composition & method & unit cell volume [Å³] \\
\hline
BaCrF6 (R-3m, hexagonal axes, Z = 3) & experiment & 331.9 \\
LaPd3 (ordered Cu3Au type, Pm-3m, 4 atoms per cell) & experiment & 75.85 \\
TiBe2 (cubic Laves phase, Fd-3m, Z = 8) & experiment & 268.8 \\
Y2MgCu2 (P4/mbm, Z = 2, diffraction) & experiment & 217.6 \\